Simulation summary

In the lab, CdTe (F-43m) shows a volume of 34.01 Å³/atom (diffraction). SCAN predicts that cadmium telluride (CdTe) has a volume of 34.5 Å³/atom. Experimentally, RuTe2 (Pnnm) has a volume of 22.66 Å³/atom (diffraction). DFT-PBE gives marcasite-type ruthenium ditelluride a volume of 23.4 Å³/atom. r²SCAN+rVV10 gives HgZnPo2 in I-42d a volume of 34.3 Å³/atom. r²SCAN+U predicts that LuCoI4F in P-42c has a volume of 39.3 Å³/atom. When In3Tm (Pm-3m) is measured, the volume is 22.10 Å³/atom (diffraction). DFT-PBE predicts that In3Tm in Pm-3m has a volume of 24.7 Å³/atom. r²SCAN+rVV10 predicts that ZnCaSi in P6_3/mmc has a volume of 20.8 Å³/atom. r²SCAN+rVV10 gives LiAgPo in F-43m a volume of 25.6 Å³/atom. Experimentally, AuTm (Pm-3m) has a volume of 21.73 Å³/atom (diffraction). DFT-PBEsol gives CsCl-type AuTm a volume of 21.3 Å³/atom.